Formula & Space group & Functional & Remark & Result & observed \\
\hline
U$_{16}$O$_{31}$ (uranium oxide) & No. 217 & r²SCAN+U & the magnetic order is undecided & largest site-resolved magnetic moment 1.81 μ_B; saturation magnetization 0.60 T; absolute value of the spin polarization at E$_F$ 100 % & - \\
RbV2Br7 & I41/amd & r²SCAN+U+rVV10 & - & largest site-resolved magnetic moment 1.86 μ_B; saturation magnetization 0.17 T; energetic preference for ferromagnetism over the lowest-lying alternative ordering 5.3 meV per magnetic atom & - \\
Rh-Co-Sn compound Rh$_2$CoSn & No. 139 & r2SCAN & - & largest site-resolved magnetic moment 2.13 μ_B; saturation magnetization 0.55 T; absolute value of the spin polarization at E$_F$ 21 % & saturation moment per atom = 0.61 μB \\
CaFeO3 & Pnma & r²SCAN+rVV10 & the magnetic order is undecided & largest site-resolved magnetic moment 3.10 μ_B; saturation magnetization 0.85 T; absolute value of the spin polarization at E$_F$ 4 %; energetic preference for ferromagnetism over the lowest-lying alternative ordering 2 meV per magnetic atom & ordered moment = 3.5 μB (for Fe, the larger of two Fe moments, in a spiral model, at 15 K, by neutron diffraction, on a powder) \\
RuOsVO$_6$ (ruthenium osmium vanadium oxide) & No. 102 & r2SCAN & - & largest site-resolved magnetic moment 1.07 μ_B; saturation magnetization 0.24 T; absolute value of the spin polarization at E$_F$ 8 % & - \\
U-Pt compound UPt$_3$ & No. 139 & r2SCAN & - & largest site-resolved magnetic moment 1.72 μ_B; saturation magnetization 0.29 T; absolute value of the spin polarization at E$_F$ 65 %; energetic preference for ferromagnetism over the lowest-lying alternative ordering 5 meV per magnetic atom & UPt3 (P63/mmc): ordered moment = 0.02 μB (single crystal, for U, approximate, neutron diffraction) \\